r2SCAN gives Ta2RhZn [P4/nmm] a volume of 16 Å³/atom. r2SCAN gives K$_2$LiPt$_2$O$_6$ [#12] a states at the Fermi level per eV per atom of its element (Pt 5d) of 1.06 and a states at the Fermi level per eV per atom of its element (O 2p) of 0.50. r2SCAN gives Ti$_4$Ru$_3$Cu [#47] an interband ε2 (3 eV) of 28 and an interband ε2 (5 eV) of 14. HSE06 predicts that V$_2$W$_3$CN$_4$ [#156] has a density of states within about 0.2 eV of the Fermi level of 0.332 states/eV per atom. r2SCAN+rVV10 gives La$_5$IrSe$_4$ [#139] an electrons per atom (filled shells, La 5d) of 2.1, a band centre from the Fermi level (filled shells, La 5d) of -3.16 eV, an electrons per atom (filled shells, La 4f) of 0.2, a band centre from the Fermi level (filled shells, La 4f) of -2.43 eV, an electrons per atom (filled shells, Ir 5d) of 8.0 and a band centre from the Fermi level (filled shells, Ir 5d) of -2.63 eV. r2SCAN gives lithium gallium disulfide (LiGaS$_2$) [#122] (remark: without LO-TO splitting) a highest zone-center phonon frequency of 380 cm-1. r2SCAN gives ZrWRh6 [P4/mmm] an electrons per atom (filled shells, Zr 4d) of 2.9, a band centre from the Fermi level (filled shells, Zr 4d) of -3.09 eV, an electrons per atom (filled shells, W 5d) of 4.7, a band centre from the Fermi level (filled shells, W 5d) of -3.53 eV, an electrons per atom (filled shells, Rh 4d) of 8.2 and a band centre from the Fermi level (filled shells, Rh 4d) of -3.02 eV. PET-OMAD-S (machine-learned potential) gives V$_4$C [#141] a bulk modulus of 230 GPa. HSE06+D3(BJ) gives C6H4ClNO2 [P1] (at 4 GPa) a calculated smallest direct gap of 4.226 eV. PBEsol predicts that Ba$_3$Ti$_2$O$_7$ [#42] (under 5 GPa) has a longest distance from Ba to its first shell of neighbours of 2.794 Å and a change in volume of -3.850 %. r2SCAN predicts that MgV$_4$S$_8$ [#2] has a nearest neighbours (V–S) of 2.32 Å and a nearest neighbours (Mg–S) of 2.56 Å. r2SCAN gives Rh4Pd2Sn2B [I4/mmm] a field gradient Vzz (Sn) of -3.25 ×10²¹ V/m², a field gradient's asymmetry (Sn) of 0.00, a field gradient Vzz (B) of 0.63 ×10²¹ V/m², a field gradient's asymmetry (B) of 0.00, a quadrupole coupling size (B) of 0.619 MHz and a highest NQR line (B) of 0.310 MHz. HSE06 gives the hydrogen interstitial next to a boron vacancy in boron nitride (BN) [#216] a binding energy (positive if they attract) (v_B(0) + H_i(+1) → v_B–H_i(+1)) of 3.61 eV, a binding energy (positive if they attract) (v_B(-1) + H_i(+1) → v_B–H_i(0)) of 5.50 eV and a binding energy (positive if they attract) (v_B(-2) + H_i(+1) → v_B–H_i(-1)) of 6.45 eV. r2SCAN+rVV10 predicts that Cs$_3$InBi$_2$ [#72] has an energy above hull of 16 meV/atom, a cohesive energy of 2.22 eV/atom, a density of 5.35 g/cm³ and a formation energy with spin-orbit coupling of -0.536 eV/atom. r2SCAN predicts that AuSn$_3$ [#139] has a reflectance (450 nm) of 84 %, a reflectance (550 nm) of 85 %, a reflectance (633 nm) of 84 % and a reflectance (650 nm) of 83 %. r2SCAN+rVV10 gives cubic YPd$_3$(100) deposited on cubic ruthenium monosilicide (100) (remark: this method failed a lab check: work of separation) a work of separation of 3.42 J/m². r2SCAN+U and HSE06 gives NiMnTeO$_6$ [#102] (remark: signs depend on the cell's orientation) a piezoelectric stress coefficient (e15) of 0.06 C/m², a piezoelectric stress coefficient (e31) of -0.11 C/m² and a piezoelectric stress coefficient (e33) of 0.13 C/m². r2SCAN predicts that Cu$_6$AlGaPtO$_8$ [#216] has a net magnetic moment of 0.4 μB/atom. r2SCAN + spin-orbit coupling gives electrons in the conduction band of mercury titanate (HgTiO$_3$) [#167] a highest power factor over relaxation time (with a coefficient of at least 100 microvolt per K, 300 K) of 3.2 ×10¹⁰ W/(m K² s) and a highest power factor over relaxation time (with a coefficient of at least 100 microvolt per K, 600 K) of 8.3 ×10¹⁰ W/(m K² s). r2SCAN+U predicts that ZnMnP2O7 [P21/c] has a distance to the next valence band of its spin of 0.11 eV. r2SCAN+rVV10 predicts that Rb2Se3 [Cmc21] (at 300 K) has a lattice thermal conductivity of 0.70 W/(m K), an isotopically pure lattice thermal conductivity of 0.70 W/(m K), a lattice thermal conductivity in 100 nm grains of 0.59 W/(m K), a lattice thermal diffusivity of 0.57 mm²/s, an isochoric heat capacity of 1.22 MJ/(m³ K) and a heat capacity weighted anharmonic linewidth percent of frequency of 3.7. BLYP predicts that Nb2Cu3Al [P63/mmc] has a density of states within about 0.4 eV of the Fermi level of 1.153 states/eV per atom and a largest spin moment on one atom of 0.002 μB. r2SCAN+rVV10 predicts that trigonal CaCd$_2$P$_2$(10$\bar{1}$1) deposited on hexagonal beryllium oxide (10$\bar{1}$0) has a work of separation of 0.612 J/m², a shortest distance across of 2.36 Å and an interface dipole of 0.252 eV. HSE06 gives Ba$_2$BiNbO$_6$ [#12] a calculated least direct gap of 3.14 eV, a calculated band gap with spin-orbit coupling of 2.66 eV and a calculated least direct gap with spin-orbit coupling of 2.72 eV. In experiments on Ba2BiNbO6 (double perovskite, R-3), the smallest direct gap is 3.24 eV (film, UV-vis transmission and reflection) and the band gap is 2.8 eV (film, 300 K, UV-vis-NIR absorption).